First-principles data

| Crystal | Symmetry | lab value | Functional | Result |
|---|---|---|---|---|
| Cu2Mg2(PO4)2(OH)2·5H2O | C2/c | - | r²SCAN+U+rVV10 | maximum spin moment within an atomic sphere 0.72 μ_B; splitting between spin-up and spin-down bands averaged over the top 1 eV of filled states 0.011 eV; average spin splitting within 1 eV above the conduction band minimum 0.003 eV; min E(other magnetic orders) − min E(altermagnetic orders) 0.0 meV per magnetic atom |
| Ba2Cu2Cm2Ti2O11 | P4/mmm | - | r²SCAN+U | maximum spin moment within an atomic sphere 6.66 μ_B |
| Zn4MnS5 | Cm | - | DFT (r2SCAN) | maximum spin moment within an atomic sphere 4.14 μ_B |
| CsCuFeF6 | P-1 | - | r²SCAN+U | maximum spin moment within an atomic sphere 4.05 μ_B |
| V4GaSiN2 | P-6m2 | - | DFT (r2SCAN) | maximum spin moment within an atomic sphere 0.82 μ_B; min E(other magnetic orders) − min E(altermagnetic orders) -5.2 meV per magnetic atom |
| CaCrOTe2 | C2/m | - | DFT (r2SCAN) | maximum spin moment within an atomic sphere 3.07 μ_B |
| Sr2CuCrO3S | P4/nmm | - | DFT (r2SCAN) | maximum spin moment within an atomic sphere 2.23 μ_B |
| YFeCuSi2 | I-4m2 | - | DFT (r2SCAN) | maximum spin moment within an atomic sphere 2.15 μ_B |
| Ba2MgIrO6 | Fm-3m | - | DFT (r2SCAN) | maximum spin moment within an atomic sphere 1.10 μ_B |
| CsMnSe2 | C2/c | - | r²SCAN+rVV10 | maximum spin moment within an atomic sphere 3.49 μ_B |
| ScMn2CP | Cmcm | - | DFT (r2SCAN) | maximum spin moment within an atomic sphere 1.96 μ_B; min E(other magnetic orders) − min E(altermagnetic orders) -59 meV per magnetic atom |
| TiCoRuGe | F-43m | - | DFT (r2SCAN) | maximum spin moment within an atomic sphere 1.33 μ_B |
| Sc13Sn2 | P-1 | - | DFT (r2SCAN) | maximum spin moment within an atomic sphere 0.36 μ_B |
| NaMo2(PO4)3 | C2 | - | r²SCAN+U | maximum spin moment within an atomic sphere 1.12 μ_B; min E(other magnetic orders) − min E(altermagnetic orders) -2.8 meV per magnetic atom |
| Zr4CoAl | P4/mcc | - | DFT (r2SCAN) | maximum spin moment within an atomic sphere 0.44 μ_B |
| RbCuFe2Br8 | C2/m | - | r²SCAN+U+rVV10 | maximum spin moment within an atomic sphere 3.84 μ_B |
| CrNbTe4 | P2/m | - | r²SCAN+rVV10 | maximum spin moment within an atomic sphere 2.95 μ_B |
| CaFeOSe | Pnma | CaFeOSe (Cmc21): ordered moment = 3.52 μB (for Fe, 5 K, powder neutron diffraction) | DFT (r2SCAN) | maximum spin moment within an atomic sphere 3.03 μ_B; min E(other magnetic orders) − min E(altermagnetic orders) -1.7 meV per magnetic atom |
| Li2FeSiO4 | Pnma | - | r²SCAN+U | maximum spin moment within an atomic sphere 3.33 μ_B; min E(other magnetic orders) − min E(altermagnetic orders) -6.3 meV per magnetic atom |